According to r2SCAN+rVV10, Rb2NpPuS4 [P2/m] has an energy above hull of 0.0 meV/atom, a cohesive energy of 4.77 eV/atom, a density of 5.69 g/cm³ and a formation energy with spin-orbit coupling of -1.891 eV/atom. At the r2SCAN level, CsPaV2O7 [P4/mmm] shows a net magnetic moment of 0.00 μB per atom. According to r2SCAN, K2NaSbSe2S2 [Fmm2] has an electronic permittivity by r2SCAN of 4.34. According to r2SCAN, BaYBi [I4/mmm] has a density of states within about 0.2 eV of the Fermi level of 1.314 states/eV per atom. At the r2SCAN with HSE06 band edges level, a molybdenum-on-calcium antisite defect (Mo_Ca) in monoclinic double perovskite Sr2CaMoO6 (in the growth that favours it most) (remark: further charges may be stable) shows a formation energy with Fermi level in mid gap of -5.54 eV. According to r2SCAN, 2H-YCuO2 [P6_3/mmc] (+1.6% uniaxial strain along [0001], other dimensions held) has a lowest optical phonon at the zone centre (negative if imaginary) of 44.80 cm⁻¹, a mean electronic relative permittivity of 4.597, a long-wavelength refractive index (mean over directions) of 2.144 and a birefringence (extraordinary less ordinary index) of -0.141. At the r2SCAN level, Pt3TeO8 [P6_3mc] shows a shear modulus of 29.8 GPa, a Young's modulus of 80.2 GPa, a Poisson ratio of 0.35, a density of 9.12 g/cm³, a hydrostatic bulk modulus of 52.2 GPa and a universal anisotropy index of 2.7. At the vdW-DF2 level, LaFCl2 [R3m] (+1% uniaxial strain along [1-100]) shows a volume of 25.4 Å³ per atom. According to r2SCANh, Cs3Hf3Ge3TaO16 [R3m] has a calculated band gap of 5.39 eV. According to r2SCAN, CaLa2Mg5 [I4/mmm] has a nearest neighbours (Ca–Mg) of 3.24 Å, a nearest neighbours (Mg–Mg) of 3.24 Å and a nearest neighbours (La–Mg) of 3.38 Å. At the r2SCAN level, Sc7InS5 [Cmcm] shows a resistivity times mean free path along worst axis of 36.4 ×10⁻¹⁶ Ω m². According to r2SCAN+rVV10 shifted to the HSE06 gap, Ca3SbP [Pnma] has a calculated onset above band gap of 0.26 eV, an onset of direct absorption at 10 per μm of 2.43 eV, a direct absorption at 589 nm of 2.0 per μm and an efficiency of an ideal solar cell 0.5 μm thick by direct absorption of 19.5 %. According to r2SCAN + SOC, thallium dihydrogen arsenate (TlH2AsO4) [Fdd2] has a valence spin splitting of 5 meV and a conduction spin splitting of 3 meV. According to r2SCAN, Ta2Te [C2/m] (remark: metallic, and in good metals electrons carry most of the heat) has a bulk over shear modulus of 2.00, a longitudinal sound speed of 3.78 km/s, a transverse sound speed of 2.07 km/s, a mean sound speed of 2.31 km/s, a Debye temperature of 251 K and a minimum lattice thermal conductivity of 0.59 W/(m K). At the r2SCAN level, U3Np2PuN6 [C2/m] shows a mean Bader charge (U) of 1.88 e, a mean Bader charge (Np) of 1.63 e, a mean Bader charge (Pu) of 1.47 e and a mean Bader charge (N) of -1.73 e. At the r2SCAN level, Mn3Pt4Zn [Pmmm] shows a plasma frequency of 3.49 eV, a rms Fermi velocity of 6.45 ×10⁵ m/s, a resistivity times mean free path of 27.5 ×10⁻¹⁶ Ω m², a lowest plasma frequency of 3.06 eV, a highest plasma frequency of 3.90 eV and a resistivity times mean free path along best axis of 21.8 ×10⁻¹⁶ Ω m². According to r2SCAN with HSE06 band edges, Re on BP(110) (remark: this method failed a lab check: a barrier's change between two contacts on one III–V crystal; this method failed a lab check: a barrier's change between two nitrides or other such compounds on Si or Ge) has an electron barrier of 1.17 eV and a hole barrier of 0.772 eV. According to r2SCAN, VNi3Pt3 [P6_3/m] has a states at Fermi level with spin-orbit coupling of 1.03 per eV per atom and a cohesive energy with spin-orbit coupling of 5.11 eV/atom. At the r2SCAN+rVV10 level, C13H10ClNO2 [P-1] shows a nearest neighbours (C–Cl) of 1.74 Å. According to r2SCAN, Zr4RhGa [I422] has a resistivity times mean free path along worst axis of 30.2 ×10⁻¹⁶ Ω m². According to r2SCAN+rVV10, C13H14Br2Ti [C2/c] has an electron density of states mass of 11 m_e, an effective density of conduction states at 300 K of 9.4e+20 per cm³, a distance to the next conduction band of 0.00 eV, a hole mass of 4.3 m_e, a hole density of states mass of 4.8 m_e and an effective density of valence states at 300 K of 2.7e+20 per cm³. At the HSE06 + SOC level, Ca2AuN [Cmcm] shows a undoped Seebeck coefficient (a, 300 K) of 91 μV/K, a undoped Seebeck coefficient (a, 600 K) of 53 μV/K and a undoped Seebeck coefficient (a, 900 K) of 15 μV/K. According to r2SCAN, CsNaMg2As2 [P4mm] has a mean electron effective mass of 0.18 electron masses. According to r2SCAN, Y2PtZn16 [R3m] has a width of hyperbolic range of 0.00 eV and a mean interband ε2 from 800 to 2500 nm of 54. At the r2SCAN level, ScMnRu2C [P4/mmm] shows a colour CIELAB (L*) of 77, a colour CIELAB (a*) of -4, a colour CIELAB (b*) of 2 and a colour CIELAB (C*) of 4. According to r2SCAN, LiGe2O2(AsO4) [C2/c] has an energy above hull of 49 meV/atom, a cohesive energy of 4.66 eV/atom and a density of 4.61 g/cm³. At the PBEsol level, HfTi4Mn [C2/m] shows a formation energy of -0.09 eV per atom. Measurements on LaPt5 (P6/mmm) find a = 5.39, c = 4.38 Å (quoted from Pearson's handbooks). According to r2SCAN, LaPt5 [P6/mmm] has a density of 16.49 g/cm³, a mean distance to the nearest neighbour of 2.774 Å, a lattice constant a of 5.422 Å, a lattice constant c of 4.407 Å and a mean distance from the La site to its 6 nearest neighbours of 3.130 Å. At the r2SCAN level, In2Ga8Al [P4/mmm] shows a calculated band gap of 0.00 eV. At the LDA level, diiron silicide (Fe2Si) [P-3m1] (-0.5% biaxial strain in the (0001) plane) shows a net magnetic moment of 0.64 μB per atom. According to PET-OMat-S (machine-learned potential), Ti4MoRh3 [P4/mmm] has a lowest optical phonon at the zone centre (negative if imaginary) of 66.50 cm⁻¹. At the LDA level, CaMgInZn3 [I4/mmm] shows a volume of 19.2 Å³ per atom.